Simulation summary

| formula | symmetry | case | theory | remark | result | measured |
|---|---|---|---|---|---|---|
| AuCo2Ti | P4/mmm, tetragonal | - | r²SCAN+SOC | - | MAE density -1.53 MJ/m³; E_MCA -0.17 meV per magnetic atom; total spin magnetisation (μ₀M_spin) 0.23 T | - |
| PdMgLa | P-62m, hexagonal | - | DFT (r2SCAN) | - | atomic volume 24.0 Å3/atom | - |
| UAcBa2O6 | P2_1/c, monoclinic | - | hybrid DFT (HSE06) | - | computed minimum direct energy gap 3.89 eV | - |
| Zn3S2Se | I-4m2, tetragonal | -1.5% (100) biaxial strain | DFT (PBEsol) | - | E(ε) − E(0) 4.677 meV/atom; mean in-plane normal stress in the tension-positive convention -2.100 GPa | - |
| Al6NiLa2Si4 | R-3m, rhombohedral | - | DFT (r2SCAN) | metallic, and in good metals electrons carry most of the heat | Pugh's ratio B/G 1.64; speed of sound (longitudinal) 6.35 km s⁻¹; transverse elastic wave velocity v_t 3.69 km s⁻¹; mean sound velocity v_m 4.09 km s⁻¹; Debye temperature 448 K; minimum lattice thermal conductivity 1.0 W/m·K | - |
| reidite-type hafnium silicate | - | at 300 kelvin | DFT (r2SCAN) | - | a-axis phonon thermal conductivity κ_ph 18 W/m·K; lattice thermal conductivity along [010] 18 W/m·K; lattice thermal conductivity along [001] 11 W/m·K | HfSiO4 (I41/amd): thermal conductivity 11 W/(m K) (polycrystal, 295 K) |
| Cu2Mn3V(PO4)6 | P1 | - | r²SCAN+U | - | splitting between the top valence band and the next same-spin band 0.26 eV; separation of the valence-band edges of the two spin channels 0.17 eV | - |
| AlSb | F-43m | - | GW (G0W0@r²SCAN) | - | computed electronic band gap 1.99 eV | band gap 1.62 eV (300 K) |
| YRhGa4 | Pmma | - | DFT (r2SCAN) | - | Y 4d partial density of states at the Fermi level per eV per Y atom 0.64; Rh 4d partial density of states at the Fermi level per eV per Rh atom 0.30; Ga 4s partial density of states at the Fermi level per eV per Ga atom 0.060; Ga 4p partial density of states at the Fermi level per eV per Ga atom 0.17 | - |
| film of TmNiSb(100) [F-43m] on CuScS2(11-20) [P3m1] | - | - | r²SCAN+rVV10 with HSE06 band edges | 4f levels left out | ΔE_v (TmNiSb relative to CuScS2) 1.16 eV; ΔE_c (TmNiSb relative to CuScS2) -0.301 eV | - |
| W5Nb2 | R-3m, rhombohedral | - | WC | - | electronic density of states near the Fermi level (within about 0.2 eV) 0.419 states/eV per atom | - |
| NaBa4Ru3O12 | P63mc | at 300 K | DFT (r2SCAN) | - | heat-carrier mean free path (median) 30 nm; median v_g (heat carriers) 2.5 km s⁻¹; median relaxation time of heat-carrying phonons 8.7 ps | - |